DFT results

1. ZnAs2 (space group P21/c): DFT (r2SCAN) average static dielectric constant 12.8, mean polar phonon frequency 22 meV, average phonon energy 21 meV; vs experimental value: static permittivity 15